Computed values

* Y4N2S3 (space group No. 58), Zr-for-Y substitution, site 4g at 0.21 0.44 0, in the growth that favours it most: r²SCAN with HSE06 band edges (remark: further charges may be stable) defect formation energy at mid-gap -0.03 eV
* Ir2Ga13 (space group No. 2): r²SCAN ΔHf -0.1 eV/atom
* LaSc4Al5 (space group No. 123): r²SCAN width of the hyperbolic frequency range 0.00 eV, mean interband ε″ (800–2500 nm) 33
* cuprous oxide (space group No. 224): r²SCAN G-modulus 7 GPa, E-modulus 22 GPa [measured: shear modulus 10.3 GPa (single crystal, ultrasonic), Young's modulus 30.12 GPa]